Formula & Space group & Method & Result & measured \\
\hline
BaLaInS4 & P21/m & r²SCAN+rVV10 shifted to the HSE06 gap & RI at 589 nm (along b) 2.41; refractive index at 51° from [001] at a wavelength of 589 nm 2.45; index of refraction at 33° to the a-axis for a wavelength of 589 nm 2.49 & - \\
La5O4(SeO3)2Cl3 & C2/m & r²SCAN shifted to the HSE06 gap & refractive index at 28° from [001] at a wavelength of 589 nm 1.87; RI at 589 nm (along b) 1.93; index of refraction at 26° to the a-axis for a wavelength of 589 nm 1.97 & - \\
K4Pa3TaN8 & R-3m & r²SCAN shifted to the HSE06 gap+SOC & refractive index perpendicular to the c axis at 589 nm 2.77; n (E ∥ c, λ = 589 nm) 2.21 & - \\
As2SO6 & P21212 & r²SCAN+rVV10 shifted to the HSE06 gap & real part of the refractive index for E ∥ a at 589 nm 1.86; RI at 589 nm (along b) 1.91; n (E ∥ c, λ = 589 nm) 1.80 & - \\
ZnMoF6 & P-31c & r²SCAN+U shifted to the HSE06 gap & refractive index perpendicular to the c axis at 589 nm 1.64; n (E ∥ c, λ = 589 nm) 1.67 & - \\
ordered PbZr0.5Ti0.5O3 & R3m & r²SCAN shifted to the HSE06 gap & refractive index perpendicular to the c axis at 589 nm 2.51; n (E ∥ c, λ = 589 nm) 2.44 & PbZr0.5Ti0.5O3 (alloy, P4mm): refractive index = 2.54 (film, ellipsometry at 633 nm) \\
čejkaite (tetrasodium uranyl tricarbonate) & Cc & r²SCAN shifted to the HSE06 gap & n (λ = 589 nm, E nearly ⊥ ab) 1.62; index of refraction at 7° to the a-axis for a wavelength of 589 nm 1.72; RI at 589 nm (along b) 1.72 & Na4UO2(CO3)3 (phase not stated): refractive index = 1.531 (at 589 nm, least principal value) \\
Sc(SH)S & Cmc21 & r²SCAN+rVV10 shifted to the HSE06 gap & real part of the refractive index for E ∥ a at 589 nm 2.42; RI at 589 nm (along b) 2.30; n (E ∥ c, λ = 589 nm) 2.60 & - \\
CuCrF5 & C2/m & r²SCAN+U shifted to the HSE06 gap & n (λ = 589 nm, E nearly ⊥ ab) 1.49; RI at 589 nm (along b) 1.57; index of refraction at 9° to the a-axis for a wavelength of 589 nm 1.61 & - \\
Rb3Ce3ZrSe8 & R-3m & r²SCAN+rVV10 shifted to the HSE06 gap & refractive index perpendicular to the c axis at 589 nm 2.29; n (E ∥ c, λ = 589 nm) 2.09 & - \\
Na3LaSc2Se6 & C2/m & r²SCAN+rVV10 shifted to the HSE06 gap & n(589 nm, E ⊥ ab) 2.49; RI at 589 nm (along b) 2.72; real part of the refractive index for E ∥ a at 589 nm 2.73 & - \\
LiTlCdSe3 & Cm & r²SCAN+rVV10 shifted to the HSE06 gap & RI at 589 nm (along b) 2.94; index of refraction at 25° to the a-axis for a wavelength of 589 nm 3.02; refractive index at 50° from [001] at a wavelength of 589 nm 3.05 & - \\
BaSr2Cr2O8 & C2 & r²SCAN+U shifted to the HSE06 gap & index of refraction at 3° to the a-axis for a wavelength of 589 nm 2.18; RI at 589 nm (along b) 2.28; n (λ = 589 nm, E nearly ⊥ ab) 2.38 & - \\
LiGa(NH2)4 & P21/c & r²SCAN+rVV10 shifted to the HSE06 gap & RI at 589 nm (along b) 1.64; index of refraction at 16° to the a-axis for a wavelength of 589 nm 1.65; refractive index at 54° from [001] at a wavelength of 589 nm 1.67 & - \\
CuTaO3 & C2/m & r²SCAN shifted to the HSE06 gap & RI at 589 nm (along b) 2.19; index of refraction at 14° to the a-axis for a wavelength of 589 nm 2.25; refractive index at 13° from [001] at a wavelength of 589 nm 2.35 & - \\
K(H3PO4)(H2PO4) & P21/c & r²SCAN shifted to the HSE06 gap & RI at 589 nm (along b) 1.48; index of refraction at 54° to the a-axis for a wavelength of 589 nm 1.50; refractive index at 29° from [001] at a wavelength of 589 nm 1.52 & - \\
AgHgSI & P212121 & r²SCAN+rVV10 shifted to the HSE06 gap & real part of the refractive index for E ∥ a at 589 nm 2.70; RI at 589 nm (along b) 2.47; n (E ∥ c, λ = 589 nm) 2.53 & - \\
LiTeF5 & Cc & r²SCAN shifted to the HSE06 gap & refractive index at 40° from [001] at a wavelength of 589 nm 1.48; RI at 589 nm (along b) 1.55; index of refraction at 16° to the a-axis for a wavelength of 589 nm 1.57 & - \\
PbNpIrO6 & P-31c & r²SCAN shifted to the HSE06 gap & refractive index perpendicular to the c axis at 589 nm 3.30; n (E ∥ c, λ = 589 nm) 2.49 & - \\
C7H8Br2Pd & Pnma & r²SCAN+rVV10 shifted to the HSE06 gap & real part of the refractive index for E ∥ a at 589 nm 2.08; RI at 589 nm (along b) 1.89; n (E ∥ c, λ = 589 nm) 2.21 & - \\
TlTi2(PO4)3 & R-3c & r²SCAN shifted to the HSE06 gap & refractive index perpendicular to the c axis at 589 nm 1.96; n (E ∥ c, λ = 589 nm) 2.03 & - \\
Ca2LuSbO6 & C2/m & r²SCAN shifted to the HSE06 gap & RI at 589 nm (along b) 1.90; refractive index at 589 nm nearly parallel to a* 1.90; refractive index at 3° from [001] at a wavelength of 589 nm 1.92 & - \\
Cr3SCl7 & P3m1 & r²SCAN+U+rVV10 shifted to the HSE06 gap & refractive index perpendicular to the c axis at 589 nm 2.25; n (E ∥ c, λ = 589 nm) 2.10 & - \\
Pu3O8 & Cmcm & r²SCAN shifted to the HSE06 gap & real part of the refractive index for E ∥ a at 589 nm 2.25; RI at 589 nm (along b) 3.83; n (E ∥ c, λ = 589 nm) 2.91 & - \\